{"formula": "BiCuSrSb", "sg": "P4/nmm", "xc": "r2SCAN+rVV10", "field gradient Vzz (Sb) [×10²¹ V/m²]": 6.92, "field gradient's asymmetry (Sb)": 0.00, "quadrupole coupling size (Sb) [MHz]": 90.8, "highest NQR line (Sb) [MHz]": 27.3}
{"formula": "AlGaCaSr", "sg": "Amm2", "xc": "DFT-r2SCAN", "field gradient Vzz (Al) [×10²¹ V/m²]": -1.33, "field gradient's asymmetry (Al)": 0.82, "quadrupole coupling size (Al) [MHz]": 4.72, "highest NQR line (Al) [MHz]": 1.29}
{"formula": "HgAgCs₂Cl₆", "sg": "I4/mmm", "xc": "r2SCAN+rVV10", "field gradient Vzz (Cs) [×10²¹ V/m²]": -0.63, "field gradient's asymmetry (Cs)": 0.00, "quadrupole coupling size (Cs) [MHz]": 0.052, "highest NQR line (Cs) [MHz]": 0.011, "field gradient's asymmetry (Ag)": 0.02}
{"formula": "ZnIrMgSr", "sg": "R3m", "xc": "DFT-r2SCAN", "field gradient Vzz (Sr) [×10²¹ V/m²]": -6.95, "field gradient's asymmetry (Sr)": 0.00, "quadrupole coupling size (Sr) [MHz]": 51.3, "highest NQR line (Sr) [MHz]": 8.54, "field gradient Vzz (Mg) [×10²¹ V/m²]": 2.42, "field gradient's asymmetry (Mg)": 0.00}
{"formula": "Bi₅LiNa₄", "sg": "P4/mmm", "xc": "r2SCAN+rVV10", "field gradient Vzz (Li) [×10²¹ V/m²]": -0.01}
{"formula": "C₁₇H₁₇ClO₄", "sg": "P-1", "xc": "r2SCAN+rVV10", "field gradient Vzz (Cl) [×10²¹ V/m²]": 34.8, "field gradient's asymmetry (Cl)": 0.17, "quadrupole coupling size (Cl) [MHz]": 68.8, "highest NQR line (Cl) [MHz]": 34.6}
{"formula": "Ta₃SeI₃Br₄", "sg": "P3m1", "xc": "r2SCAN+rVV10", "field gradient Vzz (Ta) [×10²¹ V/m²]": -15.8, "field gradient's asymmetry (Ta)": 0.10, "quadrupole coupling size (Ta) [MHz]": 1213, "highest NQR line (Ta) [MHz]": 260, "field gradient Vzz (Se) [×10²¹ V/m²]": -0.67, "field gradient's asymmetry (Se)": 0.00}
{"formula": "Al₁₀Fe₂Hf", "sg": "Cmcm", "xc": "DFT-r2SCAN", "field gradient Vzz (Hf) [×10²¹ V/m²]": 9.75, "field gradient's asymmetry (Hf)": 0.10, "quadrupole coupling size (Hf) [MHz]": 795, "highest NQR line (Hf) [MHz]": 170, "field gradient Vzz (Fe) [×10²¹ V/m²]": 2.00, "field gradient's asymmetry (Fe)": 0.25}
{"formula": "Sb₂SeSI₂", "sg": "Pm", "xc": "r2SCAN+rVV10", "field gradient Vzz (Se) [×10²¹ V/m²]": 15.1, "field gradient's asymmetry (Se)": 0.53, "field gradient Vzz (S) [×10²¹ V/m²]": -7.60, "field gradient's asymmetry (S)": 0.91, "quadrupole coupling size (S) [MHz]": 12.8, "highest NQR line (S) [MHz]": 7.20}
{"formula": "VCaP₂O₇", "sg": "P2₁/c", "xc": "r2SCAN+U", "field gradient Vzz (Ca) [×10²¹ V/m²]": 4.39, "field gradient's asymmetry (Ca)": 0.20, "quadrupole coupling size (Ca) [MHz]": 4.33, "highest NQR line (Ca) [MHz]": 0.924, "field gradient Vzz (V) [×10²¹ V/m²]": -0.92, "field gradient's asymmetry (V)": 0.74}
{"formula": "indium(I) bromide", "sg": "I4₁/amd", "xc": "r2SCAN+rVV10", "field gradient Vzz (In) [×10²¹ V/m²]": -4.93, "field gradient's asymmetry (In)": 0.66, "quadrupole coupling size (In) [MHz]": 92.1, "highest NQR line (In) [MHz]": 14.8, "field gradient Vzz (Br) [×10²¹ V/m²]": 0.51, "field gradient's asymmetry (Br)": 0.40, "measured": "InBr (Cmcm): field gradient asymmetry 0.58 (for In, give or take 0.08, at room temperature, by solid-state NMR, on a powder), quadrupole coupling 67 MHz (for In, for ¹¹⁵In, at room temperature, by solid-state NMR, on a powder)"}
{"formula": "Th₂CeLi₃Te₆", "sg": "C2/m", "xc": "r2SCAN+rVV10", "field gradient Vzz (Th) [×10²¹ V/m²]": -2.83, "field gradient's asymmetry (Th)": 0.08, "quadrupole coupling size (Th) [MHz]": 213, "highest NQR line (Th) [MHz]": 63.8}
{"formula": "ZnTiF6·6H2O", "sg": "R-3", "xc": "r2SCAN+rVV10", "field gradient Vzz (Zn) [×10²¹ V/m²]": -0.168, "field gradient's asymmetry (Zn)": 0.00, "quadrupole coupling size (Zn) [MHz]": 0.496, "highest NQR line (Zn) [MHz]": 0.149, "field gradient Vzz (Ti) [×10²¹ V/m²]": 0.195, "field gradient's asymmetry (Ti)": 0.00}
{"formula": "SnGa", "sg": "Cmcm", "xc": "DFT-r2SCAN", "field gradient Vzz (Ga) [×10²¹ V/m²]": -2.32, "field gradient's asymmetry (Ga)": 0.13, "quadrupole coupling size (Ga) [MHz]": 9.59, "highest NQR line (Ga) [MHz]": 4.81, "field gradient Vzz (Sn) [×10²¹ V/m²]": 8.94, "field gradient's asymmetry (Sn)": 0.44}
{"formula": "YPdZn", "sg": "C2/m", "xc": "DFT-r2SCAN", "field gradient Vzz (Zn) [×10²¹ V/m²]": 3.77, "field gradient's asymmetry (Zn)": 0.50, "quadrupole coupling size (Zn) [MHz]": 11.1, "highest NQR line (Zn) [MHz]": 3.20}
{"formula": "calcium triflate", "sg": "R-3", "xc": "r2SCAN+rVV10", "field gradient Vzz (S) [×10²¹ V/m²]": -0.52, "field gradient's asymmetry (S)": 0.00, "quadrupole coupling size (S) [MHz]": 0.870, "highest NQR line (S) [MHz]": 0.435, "field gradient Vzz (O) [×10²¹ V/m²]": 12.2, "field gradient's asymmetry (O)": 0.23}
{"formula": "BaP₆N₁₂H₄", "sg": "Fmm2", "xc": "DFT-r2SCAN", "field gradient Vzz (Ba) [×10²¹ V/m²]": -13.3, "field gradient's asymmetry (Ba)": 0.12, "quadrupole coupling size (Ba) [MHz]": 75.8, "highest NQR line (Ba) [MHz]": 38.0, "field gradient Vzz (H) [×10²¹ V/m²]": 3.41, "field gradient's asymmetry (H)": 0.17}
{"formula": "C₂₁H₁₅BrO", "sg": "P-1", "xc": "r2SCAN+rVV10", "field gradient Vzz (O) [×10²¹ V/m²]": 17.5, "field gradient's asymmetry (O)": 0.79, "quadrupole coupling size (O) [MHz]": 10.8, "highest NQR line (O) [MHz]": 2.96, "field gradient Vzz (Br) [×10²¹ V/m²]": 73.9, "field gradient's asymmetry (Br)": 0.04}
{"formula": "Sn₂MgSc₂", "sg": "P4/mbm", "xc": "DFT-r2SCAN", "field gradient Vzz (Sc) [×10²¹ V/m²]": 1.44, "field gradient's asymmetry (Sc)": 0.32, "quadrupole coupling size (Sc) [MHz]": 7.64, "highest NQR line (Sc) [MHz]": 1.62, "field gradient Vzz (Mg) [×10²¹ V/m²]": 0.06, "field gradient's asymmetry (Mg)": 0.00}
{"formula": "Fe₂LaGe₂", "sg": "I4/mmm", "xc": "DFT-r2SCAN", "field gradient Vzz (Ge) [×10²¹ V/m²]": 9.29, "field gradient's asymmetry (Ge)": 0.00, "quadrupole coupling size (Ge) [MHz]": 44.0, "highest NQR line (Ge) [MHz]": 7.34}
{"formula": "Cu₅SrSi₂", "sg": "Immm", "xc": "DFT-r2SCAN", "field gradient Vzz (Sr) [×10²¹ V/m²]": 3.24, "field gradient's asymmetry (Sr)": 0.34, "quadrupole coupling size (Sr) [MHz]": 23.9, "highest NQR line (Sr) [MHz]": 3.94, "field gradient Vzz (Si) [×10²¹ V/m²]": -1.75, "field gradient's asymmetry (Si)": 0.30}
{"formula": "BaMn₃P₄O₁₄", "sg": "P2₁/c", "xc": "r2SCAN+U", "field gradient Vzz (Ba) [×10²¹ V/m²]": 5.36, "field gradient's asymmetry (Ba)": 0.87, "quadrupole coupling size (Ba) [MHz]": 30.6, "highest NQR line (Ba) [MHz]": 17.1}
{"formula": "Co₆MgAs₂P₂", "sg": "Amm2", "xc": "DFT-r2SCAN", "field gradient Vzz (Mg) [×10²¹ V/m²]": 0.38, "field gradient's asymmetry (Mg)": 0.56, "quadrupole coupling size (Mg) [MHz]": 1.83, "highest NQR line (Mg) [MHz]": 0.521, "field gradient Vzz (P) [×10²¹ V/m²]": -3.52, "field gradient's asymmetry (P)": 0.57}
{"formula": "AlAuSc", "sg": "Pnma", "xc": "DFT-r2SCAN", "field gradient Vzz (Sc) [×10²¹ V/m²]": 1.08, "field gradient's asymmetry (Sc)": 0.95, "quadrupole coupling size (Sc) [MHz]": 5.75, "highest NQR line (Sc) [MHz]": 1.11, "field gradient Vzz (Al) [×10²¹ V/m²]": 2.13, "field gradient's asymmetry (Al)": 0.09}
{"formula": "GaZn₂RhSr", "sg": "P4/mmm", "xc": "DFT-r2SCAN", "field gradient Vzz (Sr) [×10²¹ V/m²]": -0.03, "field gradient Vzz (Rh) [×10²¹ V/m²]": 0.42, "field gradient's asymmetry (Rh)": 0.00, "field gradient Vzz (Zn) [×10²¹ V/m²]": -13.7, "field gradient's asymmetry (Zn)": 0.07, "quadrupole coupling size (Zn) [MHz]": 40.4}
{"formula": "Tm₂BaTe₄", "sg": "Pnma", "xc": "r2SCAN+rVV10", "field gradient Vzz (Ba) [×10²¹ V/m²]": 1.54, "field gradient's asymmetry (Ba)": 0.30, "quadrupole coupling size (Ba) [MHz]": 8.78, "highest NQR line (Ba) [MHz]": 4.46}
{"formula": "Ta₅ScC₅", "sg": "C2/m", "xc": "DFT-r2SCAN", "field gradient Vzz (Sc) [×10²¹ V/m²]": 0.80, "field gradient's asymmetry (Sc)": 0.07, "quadrupole coupling size (Sc) [MHz]": 4.24, "highest NQR line (Sc) [MHz]": 0.908}
{"formula": "HfZnAl", "sg": "P63/mmc", "xc": "DFT-r2SCAN", "field gradient Vzz (Hf) [×10²¹ V/m²]": -30.3, "field gradient's asymmetry (Hf)": 0.00, "quadrupole coupling size (Hf) [MHz]": 2470, "highest NQR line (Hf) [MHz]": 529, "field gradient Vzz (Zn) [×10²¹ V/m²]": 2.36, "field gradient's asymmetry (Zn)": 0.00}
{"formula": "PaLaCa₂N₄", "sg": "P2/m", "xc": "DFT-r2SCAN", "field gradient Vzz (La) [×10²¹ V/m²]": 16.8, "field gradient's asymmetry (La)": 0.91, "quadrupole coupling size (La) [MHz]": 83.5, "highest NQR line (La) [MHz]": 16.3, "field gradient Vzz (Pa) [×10²¹ V/m²]": 29.5, "field gradient's asymmetry (Pa)": 0.15}
{"formula": "InCu₂Th", "sg": "P6₃/mmc", "xc": "DFT-r2SCAN", "field gradient Vzz (Th) [×10²¹ V/m²]": 8.69, "field gradient's asymmetry (Th)": 0.00, "quadrupole coupling size (Th) [MHz]": 654, "highest NQR line (Th) [MHz]": 196, "field gradient Vzz (Cu) [×10²¹ V/m²]": -1.28, "field gradient's asymmetry (Cu)": 0.00}
{"formula": "Rh3Pb2Se2", "sg": "R-3m", "xc": "DFT-r2SCAN", "field gradient Vzz (Rh) [×10²¹ V/m²]": -1.75, "field gradient's asymmetry (Rh)": 0.07, "field gradient Vzz (Se) [×10²¹ V/m²]": -4.86, "field gradient's asymmetry (Se)": 0.00}
{"formula": "ReCuSr₂N₄", "sg": "P2₁/m", "xc": "DFT-r2SCAN", "field gradient Vzz (Cu) [×10²¹ V/m²]": 14.4, "field gradient's asymmetry (Cu)": 0.06, "quadrupole coupling size (Cu) [MHz]": 76.6, "highest NQR line (Cu) [MHz]": 38.3, "field gradient Vzz (Re) [×10²¹ V/m²]": -4.24, "field gradient's asymmetry (Re)": 0.63}